Calculated properties

[DFT-r2SCAN] FrTl5F6 [C2/m]: VB1–VB2 splitting = 0.12 eV
[DFT-r2SCAN] SrPd2As2 [I4/mmm]: density = 7.503 g/cm^3, average nearest-neighbor distance = 2.715 Å, lattice parameter along the a axis = 4.394 Å, c-axis lattice parameter = 10.32 Å, ⟨d_NN⟩ (Sr site, 16-fold coordination) = 3.374 Å; vs experiment: a = 4.376, c = 10.167 Å (ThCr2Si2-type, collapsed tetragonal, powder XRD)
[DFT-r2SCAN] Ta2Ni2Ru [P4/mbm]: occupation n_5d per Ta atom = 4.0, mean energy of the filled tantalum 5d states measured from the Fermi level = -2.80 eV, occupation n_3d per Ni atom = 8.7, mean energy of the filled nickel 3d states measured from the Fermi level = -2.70 eV, occupation n_4d per Ru atom = 7.3, mean energy of the filled ruthenium 4d states measured from the Fermi level = -2.13 eV
[r²SCAN+rVV10 and r²SCAN] Cu2InAlTe4 [I-42m] (remark: signs depend on the cell's orientation): piezoelectric charge coefficient d14 = -1.2 pC/N, piezoelectric charge coefficient d36 = 0.3 pC/N
[DFT-r2SCAN] K2RuCl6 [C2/m], (11-1) surface: surface ionization potential = 6.00 eV
[r²SCAN+rVV10 shifted to the HSE06 gap] GaGeCl [Cmcm]: static refractive index n(0) = 2.87, ε_inf = 8.26, 589 nm refractive index = 3.09, optical birefringence (λ → ∞) = 0.926, birefringence Δn at 589 nm = 1.016, optical absorption edge at 1 μm⁻¹ (direct transitions only) = 1.06 eV
[r²SCAN+U+rVV10 shifted to the HSE06 gap] Ni(H3PO4)2(H2PO4)2 [P-1]: optical absorption edge at 1 μm⁻¹ (direct transitions only) = 6.28 eV, calculated absorption onset relative to the band gap = 0.18 eV, optical absorption edge at 10 μm⁻¹ (direct transitions only) = 9.21 eV, α_direct at λ = 589 nm = 0.00 per μm, η_max of an ideal 0.5 μm thick solar cell (direct transitions only) = 0.0 %
[DFT-r2SCAN] MgCu3 [Pmmn], (0 0 1) face: vacuum work function = 3.88 eV
[r²SCAN + spin-orbit coupling] perovskite rubidium calcium hydride, electron carriers: Seebeck coefficient (1e+18 cm⁻³ doping, 900 K) = -650 μV K⁻¹, Seebeck coefficient (1e+19 cm⁻³ doping, 900 K) = -452 μV K⁻¹, Seebeck coefficient (1e+20 cm⁻³ doping, 900 K) = -258 μV K⁻¹, Seebeck coefficient (1e+21 cm⁻³ doping, 900 K) = -97 μV K⁻¹
[r²SCAN+rVV10] amorphous Sb44S56 (remark: a learned potential made the glass): density = 4.20 g/cm^3
[r²SCAN + spin-orbit coupling] ordered Mg0.25Cd0.75Te [I-42m], electron carriers: (S²σ/τ)_max at T = 300 K = 1.4 ×10¹⁰ W/(m K² s), (S²σ/τ)_max at T = 600 K = 3.8 ×10¹⁰ W/(m K² s), (S²σ/τ)_max at T = 900 K = 7.0 ×10¹⁰ W/(m K² s)
[r²SCAN+rVV10] NH4Br [P-43m]: elastic stiffness constant C11 = 43.5 GPa, elastic stiffness constant C12 = 14.5 GPa, elastic stiffness constant C44 = 12.6 GPa